* K₃LiP₂O₇ (#20), (110)-oriented surface, terminated by O over Li and O: r2SCAN meta-GGA surface energy 0.50 J/m²
* HfRhPdGa (F-43m): r2SCAN meta-GGA states at the Fermi level 0.59 per eV per atom
* a-Ge₀.₁Sb₀.₂₅Te₀.₁Se₀.₅₅: r²SCAN+rVV10 (remark: a learned potential made the glass; this method failed its lab check; its conductivities tend to be low) Allen-Feldman thermal conductivity at 300 K 0.147 W/(m K), thermal diffusivity at 300 K 0.116 mm²/s
* Sc3In2N5 (R-3m): HSE06 hybrid DFT theoretical band gap 2.29 eV
* Ga₃AlN₃P (#160): PBEsol+SOC (remark: doubtful: the gap is so narrow that the bands may be inverted) mean electron effective mass 0.23 electron masses
* IF₅ (#36), under biaxial strain of +2% in the (001) plane: HSE06+D3 lattice constant a 6.787 Å, lattice constant b 7.313 Å, lattice constant c 8.446 Å, density 3.516 g/cm³, mean distance to the nearest neighbour 1.863 Å, shortest distance from F to its first shell of neighbours 1.817 Å [measured: unstrained IF5 (C2/c): density = 3.75 g/cm³ (273 K)]
* SrO₄Cl₂ (#68): r²SCAN+D3(BJ) volume 15.6 Å³ per atom [measured: volume = 16.28 Å³/atom (293 K, diffraction)]
* Sc2Pd9Ag (P4/mmm): r2SCAN meta-GGA bulk modulus 158 GPa
* AlMo on amorphous HfO2: r2SCAN meta-GGA (remark: a learned potential made the glass) work function of the parted electrode 4.13 eV, unrelaxed work of separation 2.13 J/m²
* a-Ti₀.₆Ta₀.₃₅Al₀.₀₅O₂.₁₅: r²SCAN with HSE06's shift (remark: a learned potential made the glass) theoretical Tauc gap 4.213 eV, refractive index at 633 nm 2.252
* CuTaO3 (C2/m), temperature: 300: Boltzmann equation in PET-MAD, on a structure that the potential relaxed and DFT didn't share of the lattice thermal conductivity that is tunnelling between modes at 300 K by the Boltzmann equation in a learned potential 11.00 %, share of the heat-carrying phonons' scattering that is by four-phonon collisions at 300 K by the Boltzmann equation in a learned potential 13.0 %, free path beyond which half of the heat is carried at 300 K by the Boltzmann equation in a learned potential 33.0 nm, lattice thermal conductivity along a at 300 K by the Boltzmann equation in a learned potential 2.81 W/(m K), lattice thermal conductivity along b at 300 K by the Boltzmann equation in a learned potential 2.46 W/(m K), lattice thermal conductivity along c at 300 K by the Boltzmann equation in a learned potential 3.20 W/(m K)
* AgInGeTe4 (I-4), electrons: r²SCAN with spin–orbit coupling (remark: The undoped crystal's own electrons and holes change the coefficient by 10 μV/K or more up to 10¹⁹ per cm³ at 900 K, and the second set's often at heavier doping and lower temperature too. Those values hang on the gap, and on giving electrons and holes the same relaxation time. r2SCAN usually makes a gap too narrow. HSE06 gives these bands a gap of 1.10 eV) highest power factor over relaxation time (with a coefficient of at least 100 microvolt per K, 300 K) 7.5 ×10¹⁰ W/(m K² s)
* GaAl₃N₄ (#8), native N interstitial (Nᵢ), at the chemical potential limit most favorable to the defect: r²SCAN with HSE06 band edges formation energy with Fermi level in mid gap 5.80 eV
* K2NiF4-type Ca₂SiO₄, at a temperature of 600 K: r2SCAN meta-GGA frequency below which heat is carried in 100 nm grains (50%) 164 cm-1, frequency below which heat is carried in 100 nm grains (90%) 529 cm-1
* Ba2SnGeSe5 (Cmc21): r²SCAN+rVV10 bulk modulus 37 GPa
* SrIrNi (#74): DFT-LDA density of states within about 0.2 eV of the Fermi level 0.746 states/eV per atom
* Ir3Ge7-type Mo₃Sb₇: r2SCAN meta-GGA states at the Fermi level 0.90 per eV per atom
* Co₀.₈₂Hf₀.₁₈ amorphous alloy: r2SCAN meta-GGA (remark: a learned potential made the glass; some cells are partly ordered) harmonic heat capacity (100 K) 0.188 J/(g K), harmonic heat capacity (150 K) 0.242 J/(g K), harmonic heat capacity (200 K) 0.268 J/(g K), harmonic heat capacity (250 K) 0.282 J/(g K), harmonic heat capacity (300 K) 0.290 J/(g K), harmonic heat capacity (400 K) 0.298 J/(g K)
* BaAu2GaAl (Cmme), Cd substituting for Au (4-fold site), 1 in 12: r2SCAN meta-GGA density of states within about 0.4 eV of the Fermi level 0.518 states/eV per atom
* Co₂IrAl₄ (#166): r2SCAN meta-GGA states at the Fermi level 0.59 per eV per atom
* ε-In₂S₃, [0001], [11̄00] shear strain component = +4.5%: r2SCAN meta-GGA (remark: without LO-TO splitting) highest zone-center phonon frequency 353 cm⁻¹ [measured: unstrained In2S3 (beta, I41/amd): highest zone-centre phonon = 368 cm⁻¹ (300 K, Raman)]
* KPbCo₂Cl₈ (#148): r²SCAN+U+rVV10 site moments (Pb) 0.06 μB, site moments (Co) 2.61 μB
* Zr₃TaS₈ (#166), two-dimensional crystal, 1-layer-thick film: r²SCAN+D3(BJ)-ATM cleavage energy 0.27 J/m²
* CaMgP₂Se₆, neutral Mg antisite on the Se site (Mg_Se) in a sheet, 30-atom host supercell: DFT (PBEsol) (remark: doubtful) ionization potential 5.58 eV